DFT results

Calculations on conduction electrons in TiPb₃O₆ (#36) with r2SCAN with spin–orbit coupling yield an absolute Seebeck coefficient S(T = 600 K) at doping level N = 1e+18 cm⁻³ of -562 μV/K, an absolute Seebeck coefficient S(T = 600 K) at doping level N = 1e+19 cm⁻³ of -366 μV/K, an absolute Seebeck coefficient S(T = 600 K) at doping level N = 1e+20 cm⁻³ of -187 μV/K and an absolute Seebeck coefficient S(T = 600 K) at doping level N = 1e+21 cm⁻³ of -59 μV/K.
Calculations on Ni₂YF₇ (#19) with r2SCAN+U yield a magnetic moment of 0.00 μ_B/atom.
With Boltzmann equation in r2SCAN, we obtain for CsCu2TaSe4 (Ama2) (temperature: 300) an average lattice thermal conductivity at 300 K (r2SCAN) of 0.674 W m⁻¹ K⁻¹, a lattice contribution to the thermal conductivity along the least conducting axis at 300 K, calculated by solving the BTE with the r²SCAN functional of 0.25 W m⁻¹ K⁻¹, a highest-to-lowest directional ratio of lattice thermal conductivity κl at 300 K obtained by solving the BTE with r2SCAN force constants of 4.61, an average phonon linewidth-to-frequency ratio at 300 K from the Boltzmann transport equation with r2SCAN of 2.62 % and a proportion of κL due to wave-like phonon tunnelling at 300 K (Boltzmann equation, r2SCAN) of 10.20 %.
With r2SCAN+rVV10, from the optical spectrum, we obtain for Bi₇Ba₃K₄O₂₁ (#166) a plasma frequency ωp of the free electrons of 3.74 eV.
With r2SCAN+rVV10, we obtain for CaSr₃Sb₂ (#72) a magnetic moment of 0.33 μ_B/atom.
Calculations on Cu2ZnSnSe4 (P-42m) with HSE06 yield an E_f of -0.52 eV/atom. As measured, Cu2ZnSnSe4 (I-4) has a formation enthalpy of -391.91 kJ/mol (298 K, calorimetry from elements).
Calculations on a (101̄0)-oriented surface of SnPd (#194) (thickness t = 7.1 Å) with HISS (remark: doubtful: it includes the strain energy of another functional's geometry) yield a surface energy σ of 0.95 J m⁻².
Calculations on P2NHF4 (P21/c) with r2SCAN+rVV10 yield a modulus of the hydrogen nuclear quadrupole coupling e²Qq/h of 0.235 MHz and a highest zero-field quadrupole resonance frequency of the H nuclei of 0.184 MHz.
Calculations on C15b Ni₅Zr with r²SCAN yield a rigidity modulus of 97.6 GPa, a modulus of elasticity in tension of 251 GPa, a lateral contraction ratio ν of 0.29, a theoretical density of 8.70 g cm⁻³, a bulk modulus −V(∂P/∂V) of 197 GPa and a universal elastic anisotropy index of 0.05. In the lab, Ni5Zr (F-43m) shows a Young's modulus of 250.2 GPa (polycrystal, film, nanoindentation).
Calculations on Au₈Mo (#139) with HSE06 (remark: doubtful: it includes the strain energy of another functional's geometry) yield an E_f of 0.18 eV/atom.
Calculations on scheelite SrWO4 (I41/a) with HSE06 yield a calculated energy gap of 6.07 eV.
Calculations on Al₂ZnPt₂ (#127) with r²SCAN yield a reflectance at 450 nm of 63 %, a reflectance at 550 nm of 60 %, a reflectance at 633 nm of 60 % and a reflectance at 650 nm of 60 %.
With DD-RSH-CAM with spin-orbit coupling, we obtain for ZnBa₂TeO₆ (#225) a calculated energy gap of 3.96 eV. Measurements on ZnBa2TeO6 (12-layer polytype, R-3m) find a band gap of 3.52 eV (powder, UV-visible absorption).
Calculations on a-(PbO)₀.₅₀₃(GeO₂)₀.₂₉₉(Bi₂O₃)₀.₁₂₆(Nb₂O₅)₀.₀₇₂ with r2SCAN+rVV10 (remark: a learned potential made the glass) yield a mean Born effective charge of bismuth of 3.86 e, a mean Born effective charge of germanium of 3.53 e, a mean Born effective charge of niobium of 5.42 e, a mean Born effective charge of oxygen of -2.34 e and a mean Born effective charge of lead of 3.03 e.
With vdW-DF2, we obtain for PbGe₈Si₃ (#156) (under 4 GPa) (remark: without LO-TO splitting) a highest optical phonon frequency at Γ of 371 cm-1.
Calculations on La2Mg15In2 (R-3m) with r²SCAN yield a La 5d partial density of states at the Fermi level per eV per La atom of 0.80, a La 4f partial density of states at the Fermi level per eV per La atom of 0.11, an In 5s partial density of states at the Fermi level per eV per In atom of 0.038 and an In 5p partial density of states at the Fermi level per eV per In atom of 0.29.